Calculated properties

DFT-PBEsol predicts that C15 ZrZn2 (-2% uniaxial strain parallel to [001]) has a resistivity from phonons at 300 K (in the basal plane) of 69.80 μΩ cm, a resistivity from phonons at 300 K (along c) of 70.95 μΩ cm and an electrons' mean free path at 300 K of 1.683 nm.
DFT-PBEsol predicts that TaIrNiAl in P4mm has a density of states within about 0.2 eV of the Fermi level of 0.548 states/eV per atom, a mean Fermi velocity of 4.924 10⁵ m/s, a shear modulus (Hill average) of 112.9 GPa, a Young's modulus (Hill average) of 291.5 GPa, an elastic constant C11 of 372.2 GPa and an elastic constant C12 of 156.5 GPa.
DFT-PBE gives Fe2AlB2 in Cmmm a formation energy of -0.4 eV/atom.
r²SCAN+rVV10 predicts that Tl3GaF6 in P21/c, monoclinic has a density of 7.55 g/cm³, an energy above competing phases of -18 meV/atom and a cohesive energy of 3.92 eV/atom.
DFT-PBEsol predicts that Mg2Rh in I4/mmm, tetragonal has a mean linear thermal expansion at 300 K in the full quasi-harmonic approximation by PBEsol of 12.7 10⁻⁶/K and a share of the other modes' expansion at 300 K that stiffening modes cancel, by PBEsol of 8 %.
vdW-DF-cx gives KSbS2 in C2/c, monoclinic a volume of 29 Å³/atom.
PBE+D3(BJ) predicts that an ultrathin sheet of FeOCl-type HfNCl (2 ML) has a cleavage energy of 0.2 J/m2.
vdW-DF3-opt2 predicts that BaSn2As2 in R-3m, rhombohedral has a density of 5.88 g/cm³ and a states at Fermi level of 0.02 per eV per atom.
DFT-PBEsol predicts that beta′-MgAg (+2.4% (110) biaxial strain) has a volume of 18 Å³/atom. In the lab, unstrained MgAg (Pm-3m) shows a volume of 18.00 Å³/atom (diffraction).
DFT-r2SCAN gives U11N9 in C2/m, monoclinic (spin-restricted) a volume of 15 Å³/atom.
revTPSS predicts that AuCd-type MoPt has a mean Fermi velocity of 3.853 10⁵ m/s.
DFT-r2SCAN predicts that α-NaVO3 in C2/c, monoclinic (remark: without LO-TO splitting) has a highest zone-center phonon of 993 cm-1.
DFT-r2SCAN predicts that Er4Pt3 (01-12) in R-3m, rhombohedral has a surface energy of 1.2 J/m2.
DFT-PBEsol gives PtAlCu2 in I-4m2, tetragonal a resistivity at 300 K of 7 μΩ cm.
DFT-HSE06 predicts that LaAl(BO3)2 in R-3, rhombohedral has a theoretical least direct gap of 7.19 eV, a density of 4.47 g/cm³ and an energy above competing phases of 18 meV/atom.
DFT-r2SCAN predicts that SrAl2Si2 in P-3m1, trigonal has a formation energy of -0.4 eV/atom.